Computed values

Compound & Space group & Case & Functional & Remark & Result & experiment \\
\hline
monoclinic Mo$_{2}$Ru$_{2}$CN & #6 & neutral Ru-on-Mo antisite defect (next to 2 C and 1 N), 36-site supercell & HSEsol & - & density of states within about 0.4 eV of the Fermi level 0.420 states/eV per atom & - \\
cubic Ta$_{3}$Sn & #223 & Ta-site Ag, 1/24 substitution & r2SCAN+SOC & - & density of states within about 0.4 eV of the Fermi level 0.768 states/eV per atom & - \\
6R-TaSe2 & R3m & P substituting for Se (site 4 of 4), 6.25% P & r2SCAN+D3(BJ) & doubtful: the cells may differ in a second way, such as a distortion that only some of them made, so their differences needn't come from the stated change & density of states within about 0.4 eV of the Fermi level 0.494 states/eV per atom & - \\
Mo2Sb3 & C2/m & - & optB88-vdW & doubtful: the average over energy may be far from the value at the Fermi level itself, and can even change the other way & density of states within about 0.4 eV of the Fermi level 0.494 states/eV per atom & - \\
rhombohedral NbMo$_{7}$ & #166 & - & DFT (LDA) & - & density of states within about 0.4 eV of the Fermi level 0.571 states/eV per atom & - \\
orthorhombic Sr$_{2}$In$_{3}$ & #43 & - & DFT-r2SCAN & - & density of states within about 0.4 eV of the Fermi level 0.498 states/eV per atom & - \\
CsCl-type iron monoaluminide & - & Al-site Sb, 1/16 substitution & PBEsol+SOC & - & density of states within about 0.4 eV of the Fermi level 1.130 states/eV per atom; net spin moment of the cell 8.521 μB; largest spin moment on one atom 0.731 μB; largest orbital moment on one atom, in size 0.042 μB & - \\
tetragonal Sr$_{3}$Fe$_{2}$O$_{4}$Cl$_{2}$ & #139 & - & DFT-PBEsol & - & density of states within about 0.4 eV of the Fermi level 0.377 states/eV per atom; spin polarisation near the Fermi level -67.11 %; largest spin moment on one atom 2.760 μB & ordered moment 2.82 μB (for Fe) \\
L12 Pt3Ag & Pm-3m & Li substituting for Pt, 16.7% Li & DFT-HSE06 & - & density of states within about 0.4 eV of the Fermi level 0.408 states/eV per atom & - \\
ScPtAu & I4mm & - & DFT-r2SCAN & - & density of states within about 0.4 eV of the Fermi level 0.437 states/eV per atom & - \\
rhombohedral Bi$_{2}$RuAlO$_{6}$ & #148 & - & DFT (LDA) & - & density of states within about 0.4 eV of the Fermi level 0.443 states/eV per atom; spin polarisation near the Fermi level -45.04 %; largest spin moment on one atom 0.719 μB & - \\
Nb3MoNi2Cu2 & P4mm & - & r2SCAN+rVV10 & - & density of states within about 0.4 eV of the Fermi level 0.900 states/eV per atom & - \\
trigonal ZrVTe$_{4}$ & #164 & superlattice with 2/2 periodicity & DFT (LDA) & - & density of states within about 0.4 eV of the Fermi level 0.658 states/eV per atom; spin polarisation near the Fermi level 48.38 %; largest spin moment on one atom 1.288 μB & - \\
tetragonal LaNiSiN & #129 & N-site C, 1/8 substitution & AM05+U & - & density of states within about 0.4 eV of the Fermi level 0.450 states/eV per atom & - \\
Ta2NbC3 & P4/nmm & - & DFT-HSE06 & - & density of states within about 0.4 eV of the Fermi level 0.243 states/eV per atom & - \\
Cu5Au5Sn2 & P2 & at 7.5 GPa & HSEsol & - & density of states within about 0.4 eV of the Fermi level 0.221 states/eV per atom & - \\
cubic cerium nitride (CeN) & #225 & N-site P, with 12.5% phosphorus & DFT-r2SCAN & - & density of states within about 0.4 eV of the Fermi level 1.429 states/eV per atom & - \\
trigonal HfZr$_{3}$STe$_{7}$ & #156 & under 6 GPa pressure & MGGAC & - & density of states within about 0.4 eV of the Fermi level 0.254 states/eV per atom & - \\
Ta2NbMoCo2 & Fmm2 & - & optPBE-vdW & - & density of states within about 0.4 eV of the Fermi level 0.971 states/eV per atom & - \\
Mg4Pd2Sn5 & P2/m & Cd substituting for Sn (site 2 of 3), 1 in 15 & DFT-HSE06 & - & density of states within about 0.4 eV of the Fermi level 0.287 states/eV per atom & - \\
tetragonal YAlSn$_{2}$ & #123 & neutral interstitial Al, 32-site supercell & DFT-r2SCAN & - & density of states within about 0.4 eV of the Fermi level 0.395 states/eV per atom & - \\
monoclinic Sb$_{8}$Se$_{3}$ & #12 & Se-site S (3-fold site), 1/9 substitution & MS-PBEl & - & density of states within about 0.4 eV of the Fermi level 0.172 states/eV per atom & - \\
trigonal PbSi$_{5}$C$_{4}$Ge$_{2}$ & #156 & - & LAK & - & density of states within about 0.4 eV of the Fermi level 0.133 states/eV per atom & - \\
monoclinic MgPt$_{5}$Pd$_{2}$ & #12 & Pd-site In, 1/8 substitution & SCAN+rVV10 & - & density of states within about 0.4 eV of the Fermi level 0.770 states/eV per atom & - \\
perovskite YRuO$_{3}$ & - & +2.4% isotropic strain within the (010) plane & AM05 & - & density of states within about 0.4 eV of the Fermi level 0.617 states/eV per atom; spin polarisation near the Fermi level -25.21 %; largest spin moment on one atom 0.598 μB & unstrained YRuO3 (Pnma): ordered moment 0.33 μB (for Ru, 1.7 K, neutron powder diffraction) \\
orthorhombic Ti$_{6}$HfNb$_{2}$In$_{3}$ & #65 & +1.2% isotropic strain within the (001) plane & r2SCAN+rVV10+SOC & - & density of states within about 0.4 eV of the Fermi level 1.096 states/eV per atom; energy relative to the unstrained cell 2.327 meV/atom; mean in-plane stress, positive in tension 1.714 GPa & - \\
IrCo7 & Fm-3m & - & DFT-HSE06 & - & density of states within about 0.4 eV of the Fermi level 0.244 states/eV per atom; spin polarisation near the Fermi level -38.19 %; largest spin moment on one atom 2.091 μB & - \\
CoFeNiO4 & Imma & - & DFT-PBEsol & doubtful & density of states within about 0.4 eV of the Fermi level 0.385 states/eV per atom; spin polarisation near the Fermi level -40.54 %; largest spin moment on one atom 3.256 μB & - \\
Ni5AuAgIn5 & Cm & - & DFT-PBEsol & - & density of states within about 0.4 eV of the Fermi level 0.492 states/eV per atom & - \\
orthorhombic Sr$_{2}$AgCu$_{3}$Sb$_{4}$ & #21 & Sr-site Eu, 1/6 substitution & DFT-PBEsol & - & density of states within about 0.4 eV of the Fermi level 0.484 states/eV per atom; spin polarisation near the Fermi level 37.66 %; net spin moment of the cell 6.747 μB; largest spin moment on one atom 6.830 μB & - \\
tetragonal LuNbSi & #129 & - & r2SCAN-L & - & density of states within about 0.4 eV of the Fermi level 0.730 states/eV per atom & - \\
hexagonal Y$_{4}$InSnC$_{2}$ & #187 & - & DFT-PBEsol & - & density of states within about 0.4 eV of the Fermi level 0.582 states/eV per atom & - \\